Simulation summary

1. monolayer MoSSe (S side down) contacted by VSe2: r2SCAN+rVV10 energy per unit area to separate the interface into unrelaxed slabs 0.317 J/m^2, interlayer distance 3.289 Å, contact work function 5.225 eV, vacuum level shift on adding the 2D layer -0.762 eV
2. ordered Sr0.5Ca0.5NpO4 (C2/m, monoclinic): r2SCAN+U largest local spin moment inside an integration sphere 0.99 Bohr magnetons
3. CdGaPS (R3m, rhombohedral), Li_Cd: DD-RSH-CAM (remark: further charges may be stable) transition level ε(-/0) measured from the VBM 0.40 eV, transition level ε(-/0) measured down from the CBM 1.97 eV
4. FeNiP (P4/nmm, tetragonal): r²SCAN electric field gradient (EFG) Vzz at phosphorus nuclei -2.91 ×10²¹ V/m², (Vxx − Vyy)/Vzz at the P site 0.00
5. Cl7FrTi2 (P21/m, monoclinic): r2SCAN+U+rVV10 magnetic moment 0.0 μ_B/atom
6. RuTe2 (Pa-3, cubic): r²SCAN average Bader charge of Ru -0.05 e, average Bader charge of Te 0.03 e
7. GaMo4Se4Te4 (F-43m, cubic): r2SCAN+rVV10 atomic volume 23 Å^3/atom [measured: volume = 23.03 Å³/atom (diffraction)]
8. Ag3Cl8Cu (R-3m, rhombohedral): N12 atomic volume 21 Å^3/atom
9. CuO8W2Y (P2/c, monoclinic): r²SCAN F_vib including zero-point energy at 50 K 67 meV atom⁻¹, F_vib including zero-point energy at 100 K 65 meV atom⁻¹, F_vib including zero-point energy at 200 K 53 meV atom⁻¹, F_vib including zero-point energy at 298 K 35 meV atom⁻¹, F_vib including zero-point energy at 600 K -58 meV atom⁻¹, F_vib including zero-point energy at 1000 K -236 meV atom⁻¹
10. FeSc4Zn3 (P4/mmm, tetragonal): MACE-MPA-0 (machine-learned potential) frequency of the lowest Γ-point optical mode (negative values denote imaginary frequencies) 67.11 cm-1
11. YH2 on ZnO(0001): r2SCAN with HSE06 band edges (remark: this method failed its lab check) n-type SBH -0.56 eV, p-type SBH 3.06 eV
12. Ba2CaRuO6 (Fm-3m): r²SCAN theoretical band-gap energy 0.0 eV
13. AcO4Ta (I41/a, tetragonal): r²SCAN magnetic moment 0.0 μ_B/atom
14. Sn3Sr (R-3m, rhombohedral), neutral V_Sr, Sr-rich growth conditions, 6c site at fractional coordinates (0, 0, 0.14): r²SCAN defect formation energy (no ionic relaxation) 2.72 eV
15. Zr4PdAg (Cmmm): r²SCAN formation energy -0.3 eV per atom
16. Ca2CoB10 (Pbam): r²SCAN number of electrons in occupied 3d states per Co atom 7.6, barycentre of the filled part of the Co 3d band referenced to the Fermi energy -2.76 eV, number of electrons in occupied 2p states per B atom 2.6, barycentre of the filled part of the B 2p band referenced to the Fermi energy -4.45 eV
17. C11H12O6 (P-1, triclinic): r2SCAN+rVV10 elastic constant C24 -0.6 GPa, elastic constant C25 0.2 GPa, elastic constant C26 1.5 GPa, elastic constant C34 5.7 GPa, elastic constant C35 -2.5 GPa, elastic constant C36 -1.3 GPa
18. Bi2Te2Se(0001)/Mg2NF(101) junction: r2SCAN+rVV10 interfacial work of separation 0.34 J/m^2, closest atomic contact across the interface 3.08 Å
19. AgCd2Zn (Pm, monoclinic): GGA-PBEsol frequency of the lowest Γ-point optical mode (negative values denote imaginary frequencies) 48.32 cm-1
20. Ag2Cs2Se4U (C2/m, monoclinic): r2SCAN+rVV10 shifted to the HSE06 gap zero-frequency electronic refractive index 2.36, optical dielectric constant 5.56, index of refraction at 589 nm 2.55, optical anisotropy Δn in the long-wavelength limit 0.182, 589 nm birefringence 0.279, photon energy hν at the 1 per micron onset of direct absorption 2.46 eV
21. zircon-type NdO4V: r²SCAN magnitude of the O quadrupole coupling constant 1.22 MHz, maximum oxygen nuclear quadrupole resonance (NQR) frequency 0.345 MHz
22. GeSbTe3 (R3m, rhombohedral): r²SCAN ρ (I ∥ a) at room temperature 42 uOhm cm, c-axis resistivity at room temperature 110 uOhm cm
23. AlFeLa2O6 (I4/m, tetragonal), under biaxial strain of +3% in the (001) plane: PBEsol+U (remark: not the ground state) maximum site-projected spin moment 4.256 Bohr magnetons
24. LaMn2NP (Cmcm, orthorhombic): r²SCAN magnitude of the N quadrupole coupling constant 0.281 MHz, maximum nitrogen nuclear quadrupole resonance (NQR) frequency 0.278 MHz
25. Mo3Nb2Ti(010) surface (Amm2, orthorhombic), 9.1 Å thick layer: HISS+SOC average DOS within approximately ±0.2 eV of the Fermi level 0.765 states/eV per atom
26. Ag2O6PV (C2/m, monoclinic): r2SCAN with spin–orbit coupling (remark: The holes are so heavy that they may hop rather than move in bands, which the calculation assumes) undoped Seebeck coefficient along the best-conducting direction at 900 K -891 uV/K, Seebeck coefficient S of the undoped material at 900 K along the axis of second-highest conductivity 945 uV/K, intrinsic S at T = 900 K along the principal axis with the smallest σ 414 uV/K
27. TiTaN2 (P63/mmc), (20-21) surface: r²SCAN γ_surf 2.2 J/m^2
28. Aurivillius-phase Bi2CaO9Ta2 (Cmc21, orthorhombic): r²SCAN (remark: without LO-TO splitting) highest Γ-point phonon frequency 902 cm-1
29. Cr4Ga3N3Y2 (C2/c, monoclinic): HSE theoretical band-gap energy 0.8 eV
30. amorphous Sb11Te69Se11S9: r2SCAN+rVV10 (remark: a learned potential made the glass) density ρ 5.479 g cm⁻³, ⟨CN⟩ 2.286, mean bond distance 2.745 Å, formation energy per atom 0.049 eV per atom
31. Au2Cu2Zn (C2/m, monoclinic): r²SCAN average Bader charge of Cu 0.22 e, average Bader charge of Au -0.50 e, average Bader charge of Zn 0.56 e
32. O4SiV2 (Fd-3m, cubic): r2SCAN+U compression modulus 204 GPa